Computed values

formula  space group  method  bulk modulus B0 [GPa]  experiment
HfZn4  Imma  r²SCAN  107  -
La6IrO12  R-3  r²SCAN+rVV10  134  -
Be4GeSiSe4  R3m  r²SCAN  78  -
Pb2Mg3SnS6  P3m1  PET-OMat-S (machine-learned potential)  60  -
V4W3  I4/mmm  r²SCAN  243  -
Ga4PSb3  P-43m  GGA-PBEsol  58  -
KBCF6  P2_1/c  r²SCAN  19  -
rock-salt barium sulfide  -  HSEsol  48  bulk modulus = 55.1 GPa (high-pressure X-ray diffraction)